Simulation summary

r2SCAN+rVV10 predicts that Ce2SeBr2 in #166 has a volume of 30.8 Å3/atom. r2SCAN+U predicts that PbMo(BO3)2 in #148 has a volume of 11.9 Å3/atom. PBEsol predicts that Eu3MgPt4 in #123 has a volume of 20.2 Å3/atom. r2SCAN predicts that HfTiCu in #107 has a volume of 16.9 Å3/atom. r2SCAN gives a randomly mixed alloy of (Al0.979Lu0.021)2O3 in #167 a volume of 8.6 Å3/atom. r2SCAN predicts that Fe8Co2Ga in #12 has a volume of 11.8 Å3/atom. r2SCAN predicts that Ca3Pa2PuN6 in #12 has a volume of 15.5 Å3/atom. PET-MAD-S 1.6 (machine-learned potential) predicts that Sr4Sc4In3Ga in #107 has a volume of 31.4 Å3/atom. BEEF-vdW predicts that Au (gold) in #225 has a volume of 18.7 Å3/atom. In the lab, it shows a volume of 16.96 Å³/atom (diffraction). r2SCAN gives La2TeO5 in #14 a volume of 16.0 Å3/atom. EAM (force field) predicts that Pt3Au2Cu in #164 has a volume of 15.0 Å3/atom. r2SCAN predicts that CsPt4O8 in #166 has a volume of 18.6 Å3/atom. r2SCAN gives GaTiV3Se8 in #160 a volume of 21.4 Å3/atom. r2SCAN gives NaCaBiF6 in #143 a volume of 12.8 Å3/atom. r2SCAN gives LaMgCu2 in #59 a volume of 20.8 Å3/atom. PBEsol predicts that Ga4AlAs2Sb3 in #44 has a volume of 26.2 Å3/atom. PBEsol predicts that La2CdPtO6 in R-3 (+2.4% uniaxial strain along [1-100]) has a volume of 13.6 Å3/atom. r2SCAN gives Th2SiH2S in #164 a volume of 17.9 Å3/atom. r2SCAN gives Co3Ge in #225 a volume of 11.3 Å3/atom. r2SCAN+U+rVV10 predicts that Cs2GaVBr6 in #225 has a volume of 32.8 Å3/atom. HSE06 gives YScNb3C4 in #8 a volume of 13.4 Å3/atom. PET-MAD-S 1.6 (machine-learned potential) predicts that Rb2LiRhF6 in #225 has a volume of 13.9 Å3/atom. r2SCAN+rVV10 gives Ca3Y3MnSe8 in #166 a volume of 25.6 Å3/atom. r2SCAN predicts that Hf5C4As in #71 has a volume of 13.9 Å3/atom. r2SCAN gives Y2Cu6Al in #164 a volume of 15.9 Å3/atom. rVV10 gives SbBSe in #166 a volume of 19.8 Å3/atom. LDA gives fct CoPt ((001) biaxial strain, ε = +1.5%) a volume of 12.8 Å3/atom. Experimentally, unstrained CoPt (P4/mmm) has a volume of 13.34 Å³/atom (diffraction). r2SCAN gives WNi3 in #194 a volume of 11.7 Å3/atom. r2SCAN predicts that stannite Cu2ZnGeS4 in I-42m has a volume of 18.6 Å3/atom. r2SCAN+D3(BJ) gives CsNbF3 in #221 a volume of 16.6 Å3/atom. r2SCAN+rVV10 predicts that a randomly mixed alloy of MgSeS (24.4% S) in #216 has a volume of 25.1 Å3/atom. HSE06 gives LiInSe2 (lithium selenoindate) in #33 a volume of 26.4 Å3/atom.